Simulation summary

* Rb2Li2PaS4 (C2/m): r2SCAN+rVV10 energy above hull 0.0 meV/atom, cohesive energy 4.38 eV/atom, density 4.08 g/cm³, formation energy with spin-orbit coupling -1.703 eV/atom
* Cs2KAs (P63/mmc), at 300 K: r2SCAN+rVV10 lattice thermal conductivity 0.56 W/(m K), isotopically pure lattice thermal conductivity 0.56 W/(m K), lattice thermal conductivity in 100 nm grains 0.48 W/(m K), lattice thermal diffusivity 0.58 mm²/s, isochoric heat capacity 0.96 MJ/(m³ K), heat capacity weighted anharmonic linewidth percent of frequency 6.0
* Pt2Au2Mg3Ag (R-3m, rhombohedral): DFT (r2SCAN) (remark: doubtful) density of states within about 0.4 eV of the Fermi level 0.388 states/eV per atom
* Pt8AgAu (P2/m, monoclinic): vdW-DF-cx calculated band gap 0.0 eV
* Zr2Sn3S4Se6 (P3m1, trigonal): HSE12s calculated smallest direct gap 1.617 eV
* Sc5Sb3 (Pnma, orthorhombic): DFT (r2SCAN) magnetic moment 0.0 μB per atom
* CuMgGeO4 (Imma, orthorhombic): DFT (r2SCAN) shear modulus 66.9 GPa, Young's modulus 177 GPa, Poisson ratio 0.33, density 5.12 g/cm³, hydrostatic bulk modulus 169 GPa, universal anisotropy index 1.7
* MgZn3Te4 (I-42m, tetragonal): r2SCAN with spin–orbit coupling undoped conductivity over relaxation time (900 K) 6.7e-05 ×10¹⁸ per Ω m s
* Li13ScHf5N12 (P31m, trigonal), neutral nitrogen vacancy (V_N): DFT (r2SCAN) change of the net moment by a vacancy 0.00 μB
* RbY(TeO3)2 (Pnma, orthorhombic): r2SCANh volume 18 Å³ per atom; vs measured: volume 17.90 Å³/atom (298 K, diffraction)
* NbMnIr2 (P4/mmm): DFT (r2SCAN) field gradient Vzz (Nb) -2.40 ×10²¹ V/m², field gradient's asymmetry (Nb) 0.00, quadrupole coupling size (Nb) 18.6 MHz, highest NQR line (Nb) 3.10 MHz, field gradient Vzz (Mn) 0.78 ×10²¹ V/m², field gradient's asymmetry (Mn) 0.00
* CsAgCl2 (Cmcm, orthorhombic), chlorine self-interstitial (Cl_i): r2SCAN+rVV10 with HSE06 band edges (remark: further charges may be stable) emission width at 300 K (electron capture at charge 0) 0.51 eV
* PdO (Fm-3m, cubic): hybrid DFT (HSE06) calculated band gap 1.8 eV; vs measured: PdO (P42/mmc): band gap 0.8 eV
* Ti4PdAu (Cmmm, orthorhombic): EAM (force field) (remark: doubtful: it relaxed to a cell whose proportions differ from the given one's by over 8%) lowest optical phonon at the zone centre (negative if imaginary) 102.0 cm⁻¹
* Cu2GaAlSe4 (I-4, tetragonal), at 300 K: DFT (r2SCAN) cubic forces at classical thermal displacements percent of harmonic 20, four phonon percent of heat carrying phonons scattering 15, tunnelling percent of conductivity 1
* KCuCl4 (I4/mcm): r2SCAN+U+rVV10 calculated band gap 0.4 eV
* CaLa5N6 (C2/m), Ca and La on each other's sites, charge: 0: DFT (r2SCAN) energy to exchange two nearby atoms -0.03 eV
* ScTiSi (P-62m, hexagonal): DFT (r2SCAN) states at the Fermi level per eV per atom of its element (Sc 3d) 0.66, states at the Fermi level per eV per atom of its element (Ti 3d) 1.19, states at the Fermi level per eV per atom of its element (Si 3p) 0.16
* ScSbSe3 (R3m): HSE06, with r2SCAN's spin-orbit correction calculated band gap in the photodiode 0.96 eV
* AgAuS4 (P2/c, monoclinic), at 600 K: DFT (r2SCAN) cubic forces at classical thermal displacements percent of harmonic 26, four phonon percent of heat carrying phonons scattering 25, tunnelling percent of conductivity 16
* CaRhIrAs2 (I-4m2): DFT (r2SCAN) (remark: elastically unstable) elastic constant (C11) 194 GPa, elastic constant (C12) 97.9 GPa, elastic constant (C13) 67.1 GPa, elastic constant (C33) 96.9 GPa, elastic constant (C44) -12.8 GPa, elastic constant (C66) 85.1 GPa
* a-As13Te39Se48 (at.%): r2SCAN+rVV10 (remark: a learned potential made the glass; its conductivities tend to be high) Cahill-Pohl minimum thermal conductivity at 300 K 0.23 W/(m K), Cahill-Pohl minimum thermal conductivity at high temperature 0.24 W/(m K), longitudinal speed of sound 2.09 km/s, transverse speed of sound 1.10 km/s
* RhF4 (Fdd2, orthorhombic), at 600 K: DFT (r2SCAN) median speed (heat carriers along the worst direction) 1.5 km/s, median lifetime (heat carriers along the worst direction) 8.8 ps
* Ac2ScCrO6 (P21/c, monoclinic): r2SCAN+U electrons per atom (filled shells, Sc 3d) 1.2, band centre from the valence band top (filled shells, Sc 3d) -3.50 eV, electrons per atom (filled shells, Cr 3d) 4.1, band centre from the valence band top (filled shells, Cr 3d) -2.10 eV, electrons per atom (filled shells, Ac 6d) 1.1, band centre from the valence band top (filled shells, Ac 6d) -3.38 eV
* Rh3Pt3Sn2 (Pmmm, orthorhombic): DFT (r2SCAN) plasma frequency 3.63 eV, rms Fermi velocity 3.47 ×10⁵ m/s, resistivity times mean free path 13.5 ×10⁻¹⁶ Ω m², lowest plasma frequency 3.45 eV, highest plasma frequency 3.72 eV, resistivity times mean free path along best axis 12.8 ×10⁻¹⁶ Ω m²
* BaMg2Sb2 (101) (I4/mmm, tetragonal), Sb-terminated, with Mg beneath: r2SCAN+rVV10 outer atoms move out from slab middle (Sb) 0.01 Å
* Cu2Ta3NbO11 (Cc): r2SCAN+U volume 12 Å³ per atom
* Ti2AlN(0001) [P63/mmc]/CuGaO2(01-12) [R-3m] interface: r2SCAN+rVV10 with HSE06 band edges (remark: this method failed a lab check: a barrier's change between two metals on one substrate) electron barrier 0.568 eV, hole barrier 1.87 eV
* Ba2ScAuSe6 (Fm-3m, cubic): DFT-PBEsol density of states within about 0.2 eV of the Fermi level 0.609 states/eV per atom
* amorphous Al55Si45 oxynitride with 36% N: a learned potential density 2.824 g/cm³, number density 84.054 atoms/nm³, mean coordination of the cations 4.147
* Ba4SbPO (I4mm, tetragonal), p-type conduction: HSE06 with spin–orbit coupling Seebeck coefficient at 900 K (doping 1e+18 per cm³) 564 μV/K, Seebeck coefficient at 900 K (doping 1e+19 per cm³) 374 μV/K, Seebeck coefficient at 900 K (doping 1e+20 per cm³) 198 μV/K, Seebeck coefficient at 900 K (doping 1e+21 per cm³) 95 μV/K
* K3Ti8O17 (Cm, monoclinic): r2SCAN+U electrons per atom (filled shells, K 3p) 6.0, band centre from the valence band top (filled shells, K 3p) -14.17 eV, electrons per atom (filled shells, Ti 3d) 2.0, band centre from the valence band top (filled shells, Ti 3d) -5.56 eV, electrons per atom (filled shells, O 2p) 4.9, band centre from the valence band top (filled shells, O 2p) -4.97 eV